Task: estimate the DFT-r2SCAN result for a neutral oxygen monovacancy (V$_{O}$) in Na$_{2}$Zn$_{2}$O$_{3}$ [P4$_{3}$2$_{1}$2] (Wyckoff position 8b (0.01, 0.74, 0.59), in the O-rich limit).
Answer: formation energy before relaxation 4.58 eV and change in net magnetisation 0.0 μ_B

Task: estimate the the study of a defect (r2SCAN, against HSE06's band edges, with one trapped carrier's self-interaction removed) result for an aluminum substitutional on silicon (Al$_{Si}$) in tetragonal SiS$_{2}$.
Answer: ΔE$_{f}$ of the defect at midgap under optimal growth conditions for its formation -0.02 eV

Q: What does DFT-r2SCAN give for Al2CO [I-42d] (at 600 K)?
A: The a-axis κ$_{ph}$ within one 100 nm crystallite is 14 W/(m·K), the intragranular κ$_{lat}$ along the b axis (grain size 100 nm) is 14 W/(m·K) and the lattice contribution to the thermal conductivity along c within one grain of size 100 nm is 16 W/(m·K).

Task: estimate the DFT-r2SCAN result for HfTaW$_{2}$C$_{4}$ [C2/m] (+0.8% biaxial strain parallel to (001)).
Answer: average volume per atom 11 Å^3/atom

Q: What does DFT-r2SCAN give for NaCu3Ru4O12 [Im-3]?
A: The average volume per atom is 10 Å^3/atom.
As measured, it has a volume of 10.16 Å³/atom (diffraction).

Q: What does DFT-r2SCAN give for CaNiGa$_{2}$ [Cmcm]?
A: The Drude plasma energy ħΩ_p is 4.93 eV, the √⟨v_F²⟩ is 6.18 ×10⁵ m/s, the ρλ is 13.1 ×10⁻¹⁶ Ω m², the lowest Drude plasma frequency is 3.89 eV, the highest plasma frequency ω$_{p}$ in any direction is 5.57 eV and the ρλ along the most favorable axis is 11.0 ×10⁻¹⁶ Ω m².

Q: What does DFT-r2SCAN give for Sr2LuNbO6 [P21/c]?
A: The ρ$_{calc}$ is 6.48 g/cm3, the energy above the lowest-energy combination of other phases is -46 meV atom⁻¹ and the cohesive energy E$_{c}$ is 6.51 eV per atom.

Q: What does WC give for Li6AsP [P-6m2]?
A: The formation energy from the elements is -0.7 eV per atom.

Q: What does SevenNet-0 (machine-learned potential) give for Y$_{3}$NiGa$_{3}$Si$_{2}$ [P$\bar{6}$2m]?
A: The bulk modulus is 81 GPa.

Task: estimate the DFT-r2SCAN result for Zr$_{2}$TiIn [P4/mmm].
Answer: average volume per atom 21 Å^3/atom

Task: estimate the r2SCAN+rVV10 result for Sr$_{2}$LaInN [P4/mmm].
Answer: number of electrons in occupied 5p states per In atom 3.0, centre of gravity of the occupied In 5p states with respect to the Fermi energy -0.80 eV, number of electrons in occupied 2p states per N atom 4.4 and centre of gravity of the occupied N 2p states with respect to the Fermi energy -2.17 eV

Q: What does r2SCAN with HSE06 band edges give for a bismuth monovacancy (V$_{Bi}$) in Bi$_{5}$O$_{7}$(NO$_{3}$) [P2$_{1}$/c] (Wyckoff position 4e at (0.3, 0.56, 0.41), chemical potentials fixed by the host's decomposition products)?
A: The formation energy E$_{f}$ of the defect with charge +3 for a Fermi level at the top of the valence band is 0.98 eV, the formation energy E$_{f}$ of the defect with charge +2 for a Fermi level at the top of the valence band is 0.16 eV, the formation energy E$_{f}$ of the defect with charge +1 for a Fermi level at the top of the valence band is 1.12 eV, the formation energy E$_{f}$ of the defect with charge 0 for a Fermi level at the top of the valence band is 2.23 eV, the formation energy E$_{f}$ of the defect with charge -1 for a Fermi level at the top of the valence band is 3.90 eV and the formation energy E$_{f}$ of the defect with charge -2 for a Fermi level at the top of the valence band is 6.20 eV.